Simulation summary

When Mn (I-43m) is measured, the volume is 12.21 Å³/atom (298 K, diffraction). At the PET-OMAD-S (machine-learned potential) level, Mn (P6_3/mmc, no. 194) shows a V/N of 10.3 Å^3/atom.